Calculated properties

When TlPuO3 (space group Fd-3m) is calculated with r²SCAN+U, the V/N is 17.9 Å³ per atom.
We ran DFT-r2SCAN on Zr3Ti2Ir3 (space group P6_3/mcm) and found that its V/N is 17.8 Å³ per atom.
We ran DFT-r2SCAN on Co2PtGe (space group I-4m2) and found that its V/N is 12.6 Å³ per atom.
When ScNb3C2P2 (space group P3m1) (under uniaxial strain of -0.5% in the [1-100] direction) is calculated with HISS, the V/N is 13.6 Å³ per atom.
When ordered Cd0.5Hg0.5S (space group R3m) is calculated with DFT-PBEsol, the V/N is 25.0 Å³ per atom.
We ran r²SCAN+U on 2H-CuCrO2 and found that its V/N is 10.9 Å³ per atom. Experiment gives CuCrO2 (P63/mmc) a volume of 10.92 Å³/atom (diffraction).
When Hf4AgZnN2 (space group P-6m2) is calculated with DFT-r2SCAN, the V/N is 15.8 Å³ per atom.
We ran r²SCAN+rVV10 on ordered Cs1.5Na0.5AuP (space group Pm) and found that its V/N is 31.9 Å³ per atom.